Simulation summary

formula & symmetry & case & method & result & experiment \\
\hline
Ti5Sn2N3 & R-3m & (01-12) surface, slab: large & r²SCAN & CO adsorption energy (r2SCAN) -1.407 eV & - \\
KAgF2 & P63/mmc & - & HSE06+BSE & binding energy E_bind of the lowest momentum-direct exciton 1.761 eV & - \\
BiTeCl & P63mc & - & HSE & calculated minimum direct band gap 1.84 eV; calculated Eg^SOC 0.78 eV; calculated SOC-corrected minimum direct gap 0.82 eV & band gap 0.7 eV (polar hexagonal layered, optical spectroscopy), band gap 0.77 eV (an absorption edge that doping may raise slightly, at 5 K, by infrared transmission, on thin flakes) \\
Ba5Ga6O14 & Cmc21 & - & HSE & calculated minimum direct band gap 4.66 eV; ρ 5.42 g/cm^3; decomposition energy ΔEd (compound minus competing phases) 44 meV atom⁻¹ & - \\